Computed values

Task: estimate the MGGAC result for Br in No. 64.
Answer: computed direct gap Eg,dir 2.214 eV

Q: What does hybrid DFT (HSE06) give for HfTi4S10 in C2/m?
A: The computed direct gap Eg,dir is 0.952 eV.

Q: What does DFT (r2SCAN) give for Mg2C3 in No. 12 ([001] axis strained uniaxially by +1.2%)?
A: The computed direct gap Eg,dir is 2.480 eV.

Task: estimate the DSH result for CFN in P4/nmm.
Answer: computed direct gap Eg,dir 11.07 eV

Task: estimate the hybrid DFT (HSE06) result for Al5P2As2Sb in No. 160 (at 1.5 GPa).
Answer: computed direct gap Eg,dir 1.558 eV

Task: estimate the evGW0@r²SCAN result for chalcopyrite ZnSiP2 in I-42d (-2.4% biaxial strain in the (110) plane, other dimensions held).
Answer: computed direct gap Eg,dir 1.801 eV
In the lab, unstrained ZnSiP2 (I-42d) shows a smallest direct gap of 3.03 eV (80 K, thermoreflection).

Task: estimate the hybrid DFT (HSE06) result for BaHAt(100) in No. 129 (7.1 Å thick).
Answer: computed direct gap Eg,dir 3.729 eV

Task: estimate the hybrid DFT (HSE06) result for Ge3Bi2Te6 in No. 166 (strained +3.6% in shear between [1-100] and [0001]).
Answer: computed direct gap Eg,dir 1.011 eV
In experiments on unstrained Ge3Bi2Te6 (R-3m), the band gap is 0.24 eV (0 K, intrinsic conductivity against temperature).

Q: What does DD-r²SCANH give for MgCu2SiSeTe3 in No. 8?
A: The computed direct gap Eg,dir is 1.761 eV.

Task: estimate the M05 result for TlInCl6 in C2 (-1.2% biaxial strain in the (001) plane).
Answer: computed direct gap Eg,dir 5.022 eV

Task: estimate the evGW0@r²SCAN result for orthorhombic CaZrO3 in No. 62 (at 8 GPa).
Answer: computed direct gap Eg,dir 6.188 eV

Q: What does hybrid DFT (HSE06) give for K3NbO4 in No. 44 (cell parameters taken from Tl3NbO4)?
A: The computed direct gap Eg,dir is 4.307 eV.

Task: estimate the DSH result for Bi2Si2O7 in No. 12 (at 12 GPa).
Answer: computed direct gap Eg,dir 4.974 eV

Q: What does TASK give for CH6N4O4 in P21/c?
A: The computed direct gap Eg,dir is 3.155 eV.

Task: estimate the rev-vdW-DF2 result for an ultrathin sheet of W2Mo3S4Se6 in No. 8 (2L).
Answer: computed direct gap Eg,dir 1.502 eV

Task: estimate the GW (G0W0@r²SCAN) result for Sr3GeO in No. 62 ([010] axis strained uniaxially by +1.2%) (remark: doubtful: the k-mesh, or the interpolation on it, may be too coarse).
Answer: computed direct gap Eg,dir 0.870 eV